Calculated properties

Within HSEsol, Tl2S [R3] is found to have a computed band gap of 1.1 eV. In experiments on it, the band gap is 1.12 eV (anti-CdI2-type superstructure, optical absorption).
Zr3CoAl3Ge2 [P-62m] was studied in r2SCAN meta-GGA, where its magnetisation equals 0.12 T and its spin polarisation at Fermi level equals -10 %.
Within r2SCAN meta-GGA, Ca3Cu2O4Cl2 [I4/mmm] is found to have an electron effective mass of 1.10 electron masses.
Within r2SCAN+rVV10, the (101) surface of BaMgBiF [P4/nmm, #129] (top layer Bi, then MgF) is found to have a filled surface states above valence top of 0.31 eV and a tensile surface stress averaged over directions of 0.2 N/m.